Task: estimate the r2SCAN meta-GGA result for the neutral point defect V_Si in chalcopyrite magnesium silicon arsenide (Si-rich) (remark: ends as As on Si's site beside a vacancy of As).
Answer: change of net moment 0.0 μB

Task: estimate the r2SCAN meta-GGA result for a substitutionally disordered alloy of Sc₀.₂₃₃Zr₀.₇₆₇Si (Cmcm).
Answer: formation energy -0.95 eV/atom

Q: What does r2SCAN meta-GGA give for monoclinic AgHfSi₂O₇ (C2) (at 300 K)?
A: The lattice thermal conductivity (a) is 2.2 W/(m K), the lattice thermal conductivity (b) is 2.0 W/(m K) and the lattice thermal conductivity (c) is 2.4 W/(m K).

Task: estimate the HSE06 with spin–orbit coupling result for electron carriers in monoclinic NbCl₄ (niobium tetrachloride) (C2/m).
Answer: Seebeck coefficient at 300 K (doping 1e+18 per cm³) -629 μV/K, Seebeck coefficient at 300 K (doping 1e+19 per cm³) -431 μV/K, Seebeck coefficient at 300 K (doping 1e+20 per cm³) -240 μV/K and Seebeck coefficient at 300 K (doping 1e+21 per cm³) -82 μV/K

Task: estimate the r2SCAN meta-GGA result for hexagonal LaAgZn₃ (P6₃/mmc).
Answer: states at the Fermi level per eV per atom of its element (La 5d) 1.28, states at the Fermi level per eV per atom of its element (La 4f) 0.12, states at the Fermi level per eV per atom of its element (Ag 4d) 0.054 and states at the Fermi level per eV per atom of its element (Zn 3d) 0.008

Q: What does r2SCAN+rVV10 give for monoclinic B₄P₂Br₄ (P2₁/c)?
A: The mean Bader charge (B) is 0.60 e, the mean Bader charge (P) is -0.01 e and the mean Bader charge (Br) is -0.59 e.

Q: What does r2SCAN+U give for tetragonal CuMgNiF₆ (P4₂nm)?
A: The electron mass (in the ab plane) is 3.2 m_e.

Q: What does PBEsol with spin–orbit coupling give for tetragonal SrPtIn₆ (P4/mmm)?
A: The root mean square Fermi speed is 0.83 ×10⁶ m/s, the coupling weighted logarithmic mean phonon energy is 7.8 meV, the coupling weighted root mean square phonon energy is 11 meV, the lambda times mean square phonon energy is 46 meV², the phonon energy below which half of lambda lies is 8.1 meV and the highest phonon energy is 24 meV.

Q: What does r2SCAN meta-GGA give for α-copper(II) arsenate (P2₁/c)?
A: The volume is 11.3 Å³/atom.
Experimentally, it has a volume of 11.37 Å³/atom (diffraction).

Q: What does r2SCAN with HSE06 band edges give for the point defect Sn_Zn in wurtzstannite CZTS (in the growth that favours it most) (remark: further charges may be stable)?
A: The formation energy with Fermi level at valence band top (charge +2) is 0.10 eV, the formation energy with Fermi level at valence band top (charge +1) is 0.58 eV and the formation energy with Fermi level at valence band top (charge 0) is 1.27 eV.

Q: What does r2SCAN meta-GGA give for monoclinic AgAlSeS (Cc) (at 300 K)?
A: The frequency below which heat is carried (50%) is 31 cm-1 and the frequency below which heat is carried (90%) is 247 cm-1.

Task: estimate the r2SCAN meta-GGA result for cubic ZrAuAl (F4̄3m).
Answer: energy above hull 28 meV/atom, cohesive energy 4.90 eV/atom, density 8.40 g/cm³ and formation energy with spin-orbit coupling -0.709 eV/atom